We ran r²SCAN on the (010) face of orthorhombic AuSi [Pnma] and found that its surface energy is 0.62 J/m2.
When monoclinic GaPt₅ [C2/m] is calculated with r²SCAN, the states at Fermi level with spin-orbit coupling is 0.87 per eV per atom.
We ran mBEEF on rhombohedral HfYN₂ [R3̄m] and found that its formation energy is -1.91 eV/atom.
When orthorhombic CoZn₃O₄ [Pmn2₁] is calculated with r2SCAN+U, the rms displacement at 298 K (Zn, a) is 0.086 Å, the rms displacement at 298 K (Zn, b) is 0.087 Å, the rms displacement at 298 K (Zn, c) is 0.090 Å, the rms displacement at 298 K (Co, a) is 0.084 Å, the rms displacement at 298 K (Co, b) is 0.085 Å and the rms displacement at 298 K (Co, c) is 0.090 Å.
When orthorhombic Sn₇TiO₁₆ [Immm] is calculated with r²SCAN, the gap slope with pressure is 50.5 meV/GPa, the calculated gap slope with log volume is -10.4 eV and the hydrostatic bulk modulus is 207 GPa.
We ran r2SCAN+rVV10 on trigonal RhPrBr [P3̄m1] and found that its formation energy is -1.33 eV/atom.
When substitutional F on the Te site (F_Te) in monoclinic SnHgAg₂Te₃S [Cm] (under growth conditions most conducive to the defect, on the 2a site at (0.64, 0, 0.19)) is calculated with r2SCAN+rVV10 with HSE06 band edges, the formation energy with Fermi level at valence band top (charge +1) is 0.92 eV, the formation energy with Fermi level at valence band top (charge 0) is 1.47 eV and the formation energy with Fermi level at valence band top (charge -1) is 2.25 eV.
We ran r²SCAN on orthorhombic RuAs (ruthenium arsenide) [Pnma] (remark: metallic, and in good metals electrons carry most of the heat) and found that its bulk over shear modulus is 2.21, its longitudinal sound speed is 5.61 km/s, its transverse sound speed is 2.98 km/s, its mean sound speed is 3.33 km/s, its Debye temperature is 400 K and its minimum lattice thermal conductivity is 1.0 W/(m K).
When orthorhombic ScGeSbTe₄ [Pnma] is calculated with r2SCAN+rVV10, the lattice thermal conductivity along a at 300 K by the Boltzmann equation in r2SCAN is 0.41 W/(m K), the lattice thermal conductivity along b at 300 K by the Boltzmann equation in r2SCAN is 2.23 W/(m K), the lattice thermal conductivity along c at 300 K by the Boltzmann equation in r2SCAN is 0.35 W/(m K), the free path beyond which half of the heat is carried at 300 K by the Boltzmann equation in r2SCAN is 8.8 nm, the mean lattice thermal conductivity with one isotope of each element at 300 K by the Boltzmann equation in r2SCAN is 1.01 W/(m K) and the share of the heat-carrying phonons' scattering that is by four-phonon collisions at 300 K by the Boltzmann equation in r2SCAN is 13.0 %.
We ran r²SCAN on orthorhombic Ga₆Ag₂Ca [Immm] and found that its resistivity times mean free path along worst axis is 18.4 ×10⁻¹⁶ Ω m².
We ran HSE06 + SOC on electrons in PtGeS [Pca21] and found that its Seebeck coefficient at 300 K (doping 1e+18 per cm³) is -403 μV/K, its Seebeck coefficient at 300 K (doping 1e+19 per cm³) is -224 μV/K, its Seebeck coefficient at 300 K (doping 1e+20 per cm³) is -90 μV/K and its Seebeck coefficient at 300 K (doping 1e+21 per cm³) is -35 μV/K.
When cubic SnCd₆O₈ [Fm3̄m] is calculated with r²SCAN, the bulk modulus is 132 GPa.
We ran r2SCAN+rVV10 on a tetragonal ZnGeAs₂(110)/tetragonal AlGaAs₂(100) [zincblende (110)] stack and found that its work of separation is 1.80 J/m², its shortest distance across is 2.43 Å and its interface dipole is 0.13 eV.
When beta-molybdenum disilicide [P6₂22] is calculated with AFQMC on cohesion (against r2SCAN), the correction by AFQMC to the cohesive energy is 0.50 eV per atom.
When orthorhombic CuAuZrHf [Cmm2] is calculated with BEEF-vdW, the volume is 18.9 Å³/atom.
We ran r2SCAN+rVV10 on a cubic BaZrO₃(100)/rhombohedral InSe(0001) stack and found that its work of separation is 0.34 J/m², its shortest distance across is 3.24 Å and its interface dipole is 0.16 eV.
When Lu2Hf2O7 [C2/m] (on the lattice of La2Hf2O7) is calculated with r²SCAN, the lowest optical phonon at the zone centre (negative if imaginary) is 75.59 cm⁻¹.
We ran r²SCAN on tetragonal ordered Mg₁.₅Zn₀.₅Pd [P4/mmm] and found that its bulk modulus is 83 GPa.
We ran r2SCAN+rVV10 on tetragonal Ga₂TeS₄ [I4/m] (T = 300 K) and found that its lattice thermal conductivity within one 100 nm grain (a) is 3.4 W/(m K), its lattice thermal conductivity within one 100 nm grain (b) is 3.4 W/(m K) and its lattice thermal conductivity within one 100 nm grain (c) is 4.2 W/(m K).
When gamma-erbium disilicate (T = 300 K) is calculated with r²SCAN, the lattice thermal conductivity is 6.1 W/(m K), the isotopically pure lattice thermal conductivity is 6.1 W/(m K), the lattice thermal conductivity in 100 nm grains is 3.8 W/(m K), the lattice thermal diffusivity is 2.7 mm²/s, the isochoric heat capacity is 2.26 MJ/(m³ K) and the heat capacity weighted anharmonic linewidth percent of frequency is 1.7. Measurements on Er2Si2O7 (C2/m) find a thermal conductivity of 4.6 W/(m K) (polycrystal, 295 K, steady-state thermoreflectance).
When a-SiSrOx (Si:Sr = 61:39) is calculated with r2SCAN+rVV10 (remark: a learned potential made the glass; this method failed its lab check; its conductivities tend to be low), the Allen-Feldman thermal conductivity (600 K) is 0.706 W/(m K).
We ran PET-MAD-S 1.6 (machine-learned potential) on monoclinic HgIn₄SeTeS [P2/m] (SL with (m, n) = (1, 1)) and found that its shear modulus (Hill average) is 20.28 GPa, its Young's modulus (Hill average) is 53.08 GPa, its highest zone-centre vibration of the computed cell is 154.4 cm⁻¹, its Poisson's ratio (Hill average) is 0.309, its longitudinal speed of sound in a polycrystal is 3.198 km/s and its transverse speed of sound in a polycrystal is 1.681 km/s.
We ran GGA-PBEsol on Mg2AgInSe4 [I-42m] (at 1 GPa) and found that its lowest optical phonon at the zone centre (negative if imaginary) is 38.85 cm⁻¹.
We ran HSE06 + SOC on p-type carriers in rhombohedral InSbSe₂ [R3̄m] and found that its Seebeck coefficient at 900 K (doping 1e+18 per cm³) is 30 μV/K, its Seebeck coefficient at 900 K (doping 1e+19 per cm³) is 36 μV/K, its Seebeck coefficient at 900 K (doping 1e+20 per cm³) is 93 μV/K and its Seebeck coefficient at 900 K (doping 1e+21 per cm³) is 94 μV/K.
We ran r2SCAN+rVV10 on triclinic C₃H₁₄F₅N [P1̄] and found that its electrons per atom (filled shells, F 2p) is 5.6 and its band centre from the valence band top (filled shells, F 2p) is -1.34 eV.
We ran r2SCAN+rVV10 on C15H12ClF2N3O3 [P-1] and found that its field gradient Vzz (Cl) is 36.3 ×10²¹ V/m², its field gradient's asymmetry (Cl) is 0.03, its quadrupole coupling size (Cl) is 71.8 MHz and its highest NQR line (Cl) is 35.9 MHz.
We ran MACE-MPA-0 (machine-learned potential) on trigonal Zn₂AgAu₂Sr [P3̄m1] and found that its shear modulus (Hill average) is 22.72 GPa, its Young's modulus (Hill average) is 60.21 GPa, its elastic constant C11 is 106.4 GPa, its elastic constant C12 is 56.70 GPa, its elastic constant C13 is 37.86 GPa and its elastic constant C33 is 64.60 GPa.
We ran HSE06 on P on S's site in 6H-ZnS [P63mc] (site 2b at 1/3 2/3 0.29) (remark: further charges may be stable) and found that its zero phonon line (electron capture at charge 0) is 2.53 eV, its relaxation energy (electron capture at charge 0) is 0.48 eV, its mean phonon energy (electron capture at charge 0) is 33 meV, its lower bound on the Huang Rhys factor (electron capture at charge 0) is 14.3, its classical barrier to nonradiative capture (electron capture at charge 0) is 2.20 eV and its emission peak if radiative (electron capture at charge 0) is 2.05 eV.
We ran HSE06 on triclinic C₂₈H₃₂N₂Si₂ [P1̄] and found that its calculated band gap is 3.14 eV.
When tetragonal PdAu₂Cr [P4/mmm] is calculated with GGA-PBEsol, the elastic constant C12 is 138.6 GPa, the elastic constant C13 is 151.2 GPa, the elastic constant C33 is 212.6 GPa, the elastic constant C44 is 84.78 GPa, the largest spin moment on one atom is 3.588 μB and the Poisson's ratio (Hill average) is 0.356.
We ran r2SCAN+rVV10 and r2SCAN on orthorhombic In₂S₃ (indium sulfide) [Imm2] (remark: signs depend on the cell's orientation) and found that its piezoelectric strain coefficient (d15) is -2.8 pC/N, its piezoelectric strain coefficient (d24) is 18.5 pC/N, its piezoelectric strain coefficient (d31) is -1.4 pC/N, its piezoelectric strain coefficient (d32) is 5.7 pC/N and its piezoelectric strain coefficient (d33) is -4.8 pC/N.
When Cs3Ce2ThTe6 [C2/m] is calculated with r2SCAN+rVV10, the calculated band gap with spin-orbit coupling is 0.00 eV.